DFT results

GaBAs2 (space group R3m, #160), +3% uniaxial strain along [0001] by GGA-PBEsol (remark: without LO-TO splitting) → top zone-centre optical mode 603 cm⁻¹
LiCrBr3 (space group R3c, #161) by r²SCAN+rVV10 → mass density 4.27 g/cm3, energy above the lowest-energy combination of other phases 41 meV per atom, cohesive energy 3.21 eV per atom, Fermi-level density of states 0.23 per eV per atom
TaTi2Se6 (space group C2/m), sheet, 2 layers by rVV10 → energy of cleavage 0.46 J/m^2
Ta2WOs (space group Fm-3m) by r²SCAN → mass density 18.73 g/cm3, cohesive energy 8.35 eV per atom, Fermi-level density of states 0.23 per eV per atom
KBiHf2O6 (space group R3, #146) by r²SCAN → enthalpy of formation -2.88 eV per atom
zinc-blende GaP (space group F-43m), +2.4% biaxial strain in the (001) plane by GGA-PBEsol → atomic volume 20.6 Å3/atom; vs experiment: unstrained GaP (F-43m): volume 20.24 Å³/atom (diffraction)
NiZrSe2 (space group P3m1, #156), compare: mixture by BEEF-vdW against the same mixture → BEEF-vdW energy relative to the mixture of competing phases 88 meV per atom
NdCoAl2 (space group Cmcm, #63) by r²SCAN → enthalpy of formation -0.43 eV per atom
Cs4K2(O2)3 (space group Immm) by DD-RSH-CAM with spin-orbit coupling → calculated Eg 5.58 eV
CsIBr2 (space group R-3m) by r²SCAN → Vzz(I) 164.28 10²¹ V/m², EFG asymmetry parameter η at I 0.00, highest ¹²⁷I NQR frequency 819.9 MHz
L12 Ag3Au (space group Pm-3m) by PET-OMAD-S (machine-learned potential) → enthalpy of formation -0.04 eV per atom
Ce-activated {Ca10Lu1Y1}[Al3Sc3Mg2](Si12)O48 by ΔSCF with PBEsol → luminescence energy 2.349 eV
NaAlSi (space group P4/nmm, #129) by GGA-PBEsol (remark: without LO-TO splitting) → top zone-centre optical mode 400 cm⁻¹
NaBF4 (space group I41/a) by HSE → atomic volume 11.3 Å3/atom; vs experiment: NaBF4 (Cmcm): volume 12.11 Å³/atom (diffraction)
CaCu2SiSe4 (space group I222, #23) by r²SCAN → atomic volume 22.1 Å3/atom
KCN (space group R3m, #160), compare: mixture by PBE against the same mixture → PBE energy relative to the mixture of competing phases 162 meV per atom